DFT results

crystal & symmetry & system & expt. & theory & cell volume per atom [Å3/atom] \\
\hline
RbCsSiSeS$_2$ & C2/m & - & - & r2SCAN+rVV10 & 31.8 \\
Zr4C2SO & C2/m & - & - & SevenNet-l3i5 (machine-learned potential) & 14.3 \\
AgAlSi2As4 & I-4 & - & - & HSE06 & 22.3 \\
Pd$_3$Mg$_2$Ca & P4/mmm & - & - & r2SCAN & 17.5 \\
AgPd$_5$Mn$_4$ & Pmmm & - & - & r2SCAN & 15.0 \\
MnCrSe$_4$ & C2/m & - & - & rVV10 & 21.0 \\
InVO4 & Cmcm & - & volume = 13.53 Å³/atom (diffraction) & PBEsol & 13.6 \\
Sn$_2$Cs$_2$Br$_4$ClI & Amm2 & - & - & SevenNet-l3i5 (machine-learned potential) & 41.1 \\
Co$_2$TaMg & Fm$\bar{3}$m & - & - & EAM (force field) & 15.2 \\
In$_3$As$_2$S & P$\bar{3}$m1 & - & - & SevenNet-l3i5 (machine-learned potential) & 23.1 \\
ScGe$_2$BiTe$_5$ & P3m1 & -2% biaxial strain parallel to (0001) & - & r2SCAN+rVV10 & 28.9 \\
RhCo$_2$W & Cmcm & - & - & r2SCAN & 12.5 \\
NpRb$_2$Cl$_6$ & Fm$\bar{3}$m & - & - & r2SCAN+rVV10 & 30.1 \\
AlAuS$_2$ & Cc & - & - & r2SCAN & 21.8 \\
InZn$_6$Au$_{12}$ & R$\bar{3}$ & - & - & r2SCAN & 16.7 \\
NbZrSr$_2$Rb$_4$O$_7$N & P1 & - & - & r2SCAN+rVV10 & 20.6 \\